Simulation summary

NbAlN2 in P3m1
functional: PBEsol
enthalpy of formation: -0.95 eV per atom

cubic perovskite CaNiH₃
functional: phonons alone in PBEsol, at 300 K
electron λ_mfp(300 K): 55.5 nm

ScAuAl in P6₃mc
functional: PET-OMat-S (machine-learned potential)
bulk modulus B0: 92 GPa

TeCl₆ in R3̄
functional: r2SCAN
electric field gradient Vzz at the Cl site: 33.67 10²¹ V/m²
field-gradient asymmetry (Vxx − Vyy)/Vzz at the Cl nucleus: 0.04
³⁵Cl NQR frequency: 33.26 MHz
³⁵Cl NQCC: 66.51 MHz

GdMg3Rh5B in P2/m
functional: r2SCAN
crystal density: 8.34 g/cc
E_hull (compound itself excluded from the hull): 71 meV per atom
atomisation energy per atom: 4.80 eV per atom
DOS at EF: 0.39 per eV per atom

NaInO2 in P63/mmc
functional: r2SCAN
cell volume per atom: 12.5 Å^3/atom

NbSe2ICl in P-1
functional: r2SCAN+rVV10
crystal density: 5.13 g/cc
E_hull (compound itself excluded from the hull): 5 meV per atom
atomisation energy per atom: 3.90 eV per atom

KInGeTe₄ in I4̄
functional: r2SCAN+rVV10
cell volume per atom: 36.8 Å^3/atom

Ac₃Ni₃Bi₄ in I4̄3d
functional: r2SCAN
cell volume per atom: 26.6 Å^3/atom

FeGeO3Br in R-3
functional: r2SCAN+rVV10
net spin moment: 0.00 μ_B/atom

ordered Hf₀.₅Ti₀.₅O₂ in Pca2₁, temperature: 300
functional: Boltzmann equation in PBEsol
average lattice thermal conductivity at 300 K from the Boltzmann transport equation (PBEsol): 2.97 W/m-K
smallest eigenvalue of κ_lat (PBEsol, phonon BTE, T = 300 K): 2.22 W/m-K
max/min anisotropy ratio of κ_lat at 300 K from Boltzmann transport calculations using the PBEsol functional: 1.51
average fractional linewidth Γ/ω at T = 300 K from the phonon BTE with PBEsol force constants: 2.7 %
ratio of off-diagonal to total phonon thermal conductivity at 300 K in a PBEsol BTE calculation: 21 %

NbW₂ReS₈ in Pmm2, uniaxial strain ∥ [001]: -0.8%
functional: PBEsol
hole effective mass (harmonic mean over directions): 0.737 mₑ

Zr₃ReOs₂Sn₃ in P6̄2m
functional: r2SCAN
enthalpy of formation: -0.37 eV per atom

ZnSeO3 in R-3
functional: DD-r2SCANH with spin-orbit coupling
difference between the lowest direct and fundamental band gaps (E_dir − Eg) in DD-r2SCANH: 0.25 eV

hcp Re
functional: PBEsol
crystal density: 21.24 g/cc
mean nearest-neighbour distance: 2.733 Å
lattice parameter a: 2.749 Å
lattice constant c: 4.450 Å
average distance from the Re site to its 12 nearest neighbors: 2.741 Å
experiment: density = 21.04 g/cm³ (hexagonal, 293 K), a = 2.761, c = 4.456 Å (295 K, x-ray diffraction)

NiCu₂ in Immm
functional: PBEsol
remark: without LO-TO splitting
top zone-centre optical mode: 246 cm-1

4H-SiC sample with 10^18.7 aluminum impurity atoms per cubic centimeter, grown at an anion share of 1 and a temperature of 1600 °C
functional: HSE06 with charged-cell correction
acceptor binding energy: 0.213 eV

Gd2PtAl4Si2 in I4/mmm
functional: r2SCAN
max. atomic moment: 7.15 μB
μ_0M_s: 0.00 T
abs(P(EF)): 0.0 %
energetic preference for ferromagnetism over the lowest-lying alternative ordering: -21 meV per magnetic atom

Sn₃SSe₅ in P31m, 2D form, layer number N = 1
functional: PET-OMat-S+D3(BJ) (machine-learned potential)
cleaving energy: 0.36 J/m²

Mg₃AsCl₃ in Pm3̄m
functional: r2SCAN+rVV10
crystal density: 2.90 g/cc
E_hull (compound itself excluded from the hull): 54 meV per atom
atomisation energy per atom: 3.43 eV per atom

YTl in R3̄m
functional: PBEsol
bulk modulus B0: 62 GPa

CaYSbS in P4/mmm
functional: rev-vdW-DF2
enthalpy of formation: -1.67 eV per atom

MnFeCo₂ in F4̄3m
functional: r2SCAN
crystal density: 8.16 g/cc
E_hull (compound itself excluded from the hull): 178 meV per atom
atomisation energy per atom: 4.36 eV per atom
DOS at EF: 0.47 per eV per atom

NaIn₂ in Fd3̄m
functional: revPBE+D3(BJ)
remark: without LO-TO splitting
top zone-centre optical mode: 198 cm-1

K₂Mn₂O₃ in P2₁/c, (100) plane strained biaxially by -2.25%, remaining dimensions unchanged
functional: PBE
largest on-site spin moment: 4.325 μB
E_strained − E_unstrained: 8.747 meV per atom
average in-plane stress (σxx + σyy)/2 (tensile > 0): -3.685 GPa

BeWO₄ in P2/c
functional: r2SCAN
enthalpy of formation: -2.40 eV per atom

β-ZrNCl, at a pressure of 6 GPa
functional: PBE+D3(BJ)
lattice parameter a: 3.555 Å
lattice constant c: 25.92 Å
crystal density: 4.941 g/cc
mean nearest-neighbour distance: 2.304 Å
shortest Cl–X distance (X in the first shell): 2.708 Å
distance from Cl to its farthest first-shell neighbor: 3.025 Å
experiment: ZrNCl (R-3m) at ambient pressure: a = 3.605, c = 27.672 Å (single crystal, single-crystal X-ray diffraction)

Ba₂NH in R3̄m
functional: G0W0 from r2SCAN (with r2SCAN's spin-orbit coupling added)
smallest direct bandgap in single-shot GW (G₀W₀) with spin–orbit effects: 2.31 eV
calculated offset of the smallest direct gap above the band gap in G0W0 with SOC: 0.04 eV

zinc-blende ZnTe, carriers: holes
functional: a model fitted to full electron-phonon transport (PBEsol, on bands fitted to HSE06's, with spin-orbit coupling)
optimised power factor S²σ for hole doping (directional mean, model calibrated on full matrix elements): 13 μW/(cm K²)

HfVNbN₃ in I4mm
functional: MACE-MPA-0 (machine-learned potential)
remark: not the ground state
lowest ω_opt(Γ) (< 0 if imaginary): 98.37 cm-1

BN in F4̄3m
functional: GW (G0W0 from PBE)
calculated lowest direct bandgap: 10.95 eV
experiment: BN (hexagonal layered, P63/mmc): smallest direct gap = 6.36 eV (film, 300 K, photocurrent excitation spectroscopy)

Lu₂Ti₂O₅Se₂ in P3m1
functional: r2SCAN
enthalpy of formation: -2.83 eV per atom